{"compound": "Ca2FePdO6", "space_group": "P21/c", "method": "HSE06", "calculated bandgap energy [eV]": 0.42}
{"compound": "Hg₃Se₂Cl₂", "space_group": "I2₁3, no. 199", "method": "r2SCAN+rVV10 shifted to the HSE06 gap", "refractive index in the long-wavelength limit": 2.40, "optical dielectric constant": 5.74, "n at 589 nm": 2.54, "Vd": 12, "lowest photon energy with direct absorption coefficient α_dir ≥ 1 μm⁻¹ [eV]": 3.24, "calculated absorption edge offset above Eg [eV]": 0.35}
{"compound": "TaNbP₃O₁₂", "space_group": "R3c, no. 161", "method": "r2SCAN", "magnitude of CQ(Nb) [MHz]": 99.1, "highest Nb NQR frequency [MHz]": 16.5, "electric field gradient Vzz at P [×10²¹ V/m²]": -2.07, "P-site field-gradient asymmetry parameter": 0.13}
{"compound": "AuCaAs", "space_group": "P6̄m2, no. 187", "method": "SCAN+rVV10", "D(E) averaged from about 0.2 eV below to about 0.2 eV above EF [states/eV per atom]": 0.252, "mean Fermi speed [10⁵ m/s]": 4.874}
{"compound": "Pb(111) on top of wurtzite-type ZnO(101̄0)", "method": "r2SCAN+rVV10 with HSE06 band edges", "n-type barrier height [eV]": -0.00441}
{"compound": "Ca3Pt8In", "space_group": "R3m", "method": "r2SCAN", "mean Bader effective charge QB of Ca [e]": 1.42, "mean Bader effective charge QB of Pt [e]": -0.62, "mean Bader effective charge QB of In [e]": 0.71}
{"compound": "beta-TaON", "system": "Oᵢ center", "method": "DD-RSH-CAM", "(4+/3+) transition level above the valence band [eV]": 0.81, "(4+/3+) transition level below the conduction band [eV]": 2.58, "(3+/2+) triple donor level above the valence band [eV]": 1.01, "(3+/2+) triple donor level below the conduction band [eV]": 2.37}
{"compound": "(100)-oriented Ba surface", "space_group": "Im3̄m, no. 229", "system": "outermost layer Ba, subsurface Ba", "method": "r2SCAN", "scalar surface stress ½ Tr f (positive if tensile) [N/m]": 0.4}
{"compound": "Sc3PdO", "space_group": "I4/mcm", "system": "(100) surface, 12.1 Å film", "method": "HSE06", "electron work function [eV]": 2.92}
{"compound": "Ta4ZrNbW2Co4", "space_group": "Amm2", "system": "+1.5% biaxial strain in the (001) plane, other dimensions held", "method": "r2SCAN", "frequency of the lowest Γ-point optical mode (negative values denote imaginary frequencies) [1/cm]": 72.03}
{"compound": "zinc-blende GaAs", "system": "Niᵢ diffusion, neutral charge state", "method": "RPA+ on r2SCAN's orbitals", "ΔEm for three-dimensional migration [eV]": 0.45}
{"compound": "ZnPt₆Cr", "space_group": "P4/mmm, no. 123", "method": "r2SCAN", "Fermi-level density of states [per eV per atom]": 1.20}
{"compound": "Li₃ScB₂O₆", "space_group": "P2₁/c, no. 14", "system": "holes in the valence band", "method": "r2SCAN+SOC", "Seebeck coefficient α for a doping density of 1e+18/cm³ at 900 K [uV/K]": 826, "Seebeck coefficient α for a doping density of 1e+19/cm³ at 900 K [uV/K]": 628, "Seebeck coefficient α for a doping density of 1e+20/cm³ at 900 K [uV/K]": 429, "Seebeck coefficient α for a doping density of 1e+21/cm³ at 900 K [uV/K]": 232}
{"compound": "PdPS", "space_group": "Pbcn, no. 60", "system": "temperature: 600 K", "method": "r2SCAN+rVV10", "a-axis lattice thermal conductivity [W m⁻¹ K⁻¹]": 1.7, "κL along b [W m⁻¹ K⁻¹]": 13, "c-axis lattice thermal conductivity [W m⁻¹ K⁻¹]": 16}
{"compound": "Rh₆Ti₅Hf", "space_group": "Immm, no. 71", "method": "r2SCAN", "electron occupation of the 5d subshell per hafnium atom": 3.0, "occupied Hf 5d band center relative to the Fermi level [eV]": -2.64, "electron occupation of the 3d subshell per titanium atom": 2.8, "occupied Ti 3d band center relative to the Fermi level [eV]": -2.45, "electron occupation of the 4d subshell per rhodium atom": 8.3, "occupied Rh 4d band center relative to the Fermi level [eV]": -3.28}
{"compound": "C₁₃H₁₄ClNO₂S₂", "space_group": "P2₁, no. 4", "method": "r2SCAN+rVV10", "density of states effective mass for electrons [mₑ]": 7.6, "effective density of states at the conduction band edge at 300 K [cm⁻³]": 5.3e+20, "energy offset of the second conduction band from the first [eV]": 0.00, "hole effective mass mp* [mₑ]": 12, "valence-band density-of-states effective mass [mₑ]": 7.5, "effective density of states for holes at T = 300 K [cm⁻³]": 5.2e+20}
{"compound": "TeO₃", "space_group": "R3̄c, no. 167", "system": "W_Te center, 1 in every 8 substituted", "measured": "undoped TeO3 (R-3c): band gap 3.1 eV (reanalysis of a published diffuse reflectance spectrum)", "method": "HSE06", "calculated largest energy gap near the Fermi level [eV]": 3.272, "calculated E_LUMO − E_HOMO [eV]": 3.272}
{"compound": "FeRuBi₂O₆", "space_group": "P4/mmm, no. 123", "system": "external pressure of 10 GPa", "method": "CHGNet 0.3.0 (machine-learned potential)", "volume per atom [Å³ per atom]": 11.9}
{"compound": "IrRh₇Ni₄", "space_group": "P1̄, no. 2", "method": "r2SCAN", "net spin moment [μ_B/atom]": 0.56}
{"compound": "La5Sn2Bi2", "space_group": "Cmce", "method": "PBEsol", "volume per atom [Å³ per atom]": 32.7}
{"compound": "Ga₈Pd₂Ni₃", "space_group": "Cmmm, no. 65", "method": "r2SCAN", "volume per atom [Å³ per atom]": 15.0}
{"compound": "F-43m ScNiSb(100) on Pnma YCuS2(100)", "method": "r2SCAN+rVV10", "W_sep [J/m^2]": 1.03, "shortest nearest-neighbor distance across the interface [Å]": 2.19, "interfacial dipole energy [eV]": -0.571}
{"compound": "(C₆H₁₆O₂N₄)F₂", "space_group": "P2₁/c, no. 14", "system": "gap: G0W0", "method": "the Bethe-Salpeter equation (on r2SCAN's bands)", "BSE binding energy of the lowest singlet exciton [eV]": 3.177, "first bright exciton energy above S1 [meV]": 1924, "energy of the first non-dark singlet exciton relative to the lowest singlet [meV]": 1924, "total oscillator strength density of the lowest-lying bright exciton [per nm³]": 0.33, "oscillator strength f of the lowest-energy bright exciton, maximized over light polarization [per nm³]": 1.0, "ΔEST [meV]": 452.3}
{"compound": "RuAsP", "space_group": "Pmn21", "system": "O on P's site, in the growth that favours it most", "method": "r2SCAN with HSE06 band edges", "E_f(q = +1, EF = E_VBM) [eV]": 1.98}
{"compound": "PtTe₂", "space_group": "Cmcm, no. 63", "method": "r2SCAN+rVV10", "K0 [GPa]": 68}
{"compound": "ferroelectric LiNbO3", "space_group": "R3c", "measured": "smallest direct gap 3.9 eV (single crystal, 298 K, direct transition)", "method": "HSE06", "calculated minimum direct band gap [eV]": 5.153}
{"compound": "PaH₂Te", "space_group": "Pmmn, no. 59", "method": "r2SCAN", "formation energy per atom [eV/atom]": -0.76}
{"compound": "Au3Bi", "space_group": "R-3m", "method": "r2SCAN", "hyperbolic spectral bandwidth Δ(ħω) [eV]": 0.00, "average interband ε₂ between 800 and 2500 nm": 41}
{"compound": "α-BaZrP₂O₈", "method": "r2SCAN", "electron occupation of the 2p subshell per oxygen atom": 5.0, "occupied O 2p band center relative to the valence band maximum [eV]": -2.48}
{"compound": "La2MgIr3Sb4", "space_group": "P-4m2", "method": "r2SCAN", "imaginary part of the interband dielectric function at 3 eV": 12, "imaginary part of the interband dielectric function at 5 eV": 8.2}
{"compound": "Mg6Ga5N", "space_group": "R-3c", "method": "r2SCAN", "remark": "metallic, and in good metals electrons carry most of the heat", "B/G ratio": 2.66, "longitudinal elastic wave velocity (vl) [km/s]": 4.80, "shear sound velocity [km/s]": 2.40, "average sound speed v_avg [km/s]": 2.70, "Debye temperature TD [K]": 307, "lower limit of lattice thermal conductivity [W m⁻¹ K⁻¹]": 0.78}
{"compound": "CAl4Cl6O", "space_group": "R3m", "system": "at 0.5 GPa", "method": "HSE06+BSE", "Eb^exc of the direct-exciton ground state [eV]": 1.439, "energy of the lowest optically active exciton [eV]": 2.072}